Q: What does PET-OMat-S+D3(BJ) (machine-learned potential) give for AlAuS$_{2}$ in #122?
A: The volume is 20.5 Å³/atom.

Task: estimate the r²SCAN result for SnW$_{13}$V$_{3}$As in #99.
Answer: volume 15.6 Å³/atom

Q: What does PET-OMat-S (machine-learned potential) give for rock-salt LaSb in #225?
A: The volume is 35.1 Å³/atom.
Experiment gives it a volume of 34.35 Å³/atom (diffraction).

Task: estimate the r²SCAN result for Rh$_{4}$VGe$_{2}$ in #166.
Answer: volume 14.6 Å³/atom

Q: What does r²SCAN give for Pd9CuSb2 in P4/mmm?
A: The volume is 15.5 Å³/atom.

Task: estimate the CHGNet 0.3.0 (machine-learned potential) result for MoZrTi2O8 in P422.
Answer: volume 10.7 Å³/atom

Q: What does r²SCAN give for TaBAsO in P4/nmm?
A: The volume is 13.3 Å³/atom.

Q: What does HSE06+D3 give for N in #71 (at 3 GPa) (remark: doubtful: two programs disagree under rev-vdW-DF2)?
A: The volume is 15.7 Å³/atom.

Task: estimate the r²SCAN result for GaZnEuSi$_{5}$As$_{2}$ in #164.
Answer: volume 21.4 Å³/atom

Task: estimate the r²SCAN result for Pt$_{2}$Fe in #141.
Answer: volume 14.4 Å³/atom

Task: estimate the r2SCAN+rVV10 result for Bi$_{3}$SrO$_{4}$I$_{3}$ in #107.
Answer: volume 23.4 Å³/atom

Task: estimate the r2SCAN+D4 result for LiZn2GaS4 in I-42m.
Answer: volume 19.4 Å³/atom

Task: estimate the r²SCAN result for Ni$_{3}$Mg$_{2}$Si in #166.
Answer: volume 12.9 Å³/atom

Q: What does PET-OMAD-S (machine-learned potential) give for AuAgBa$_{4}$O$_{6}$ in #63?
A: The volume is 17.9 Å³/atom.
In the lab, AuAgBa4O6 (Cmcm) shows a volume of 18.22 Å³/atom (diffraction).

Task: estimate the r²SCAN result for PuRhH3 in Pm-3m.
Answer: volume 10.2 Å³/atom

Q: What does r²SCAN give for GaCoTi$_{4}$ in #124?
A: The volume is 15.7 Å³/atom.

Task: estimate the MACE-MPA-0 (machine-learned potential) result for ordered Cd$_{0.5}$Zn$_{0.5}$S in #156 (+1% biaxial strain in the (0001) plane).
Answer: volume 23.4 Å³/atom

Q: What does r²SCAN give for Ir$_{2}$Sr$_{3}$Ge$_{4}$ in #12?
A: The volume is 23.1 Å³/atom.

Q: What does GGA-PBEsol give for Zn$_{4}$Pd$_{3}$Rh in #123?
A: The volume is 13.5 Å³/atom.

Task: estimate the r2SCAN+rVV10 result for TlSbC$_{2}$O$_{6}$ in #15.
Answer: volume 14.4 Å³/atom

Task: estimate the r²SCAN result for Sn$_{3}$In$_{3}$Au$_{4}$ in #8.
Answer: volume 23.6 Å³/atom

Task: estimate the r²SCAN result for SrRhCuGe2 in I-4m2.
Answer: volume 18.9 Å³/atom

Q: What does PET-OMAD-S (machine-learned potential) give for HgZrTe$_{2}$ in #166?
A: The volume is 28.0 Å³/atom.

Task: estimate the HSE result for MoPd$_{23}$Sr$_{8}$O$_{32}$ in #119.
Answer: volume 12.4 Å³/atom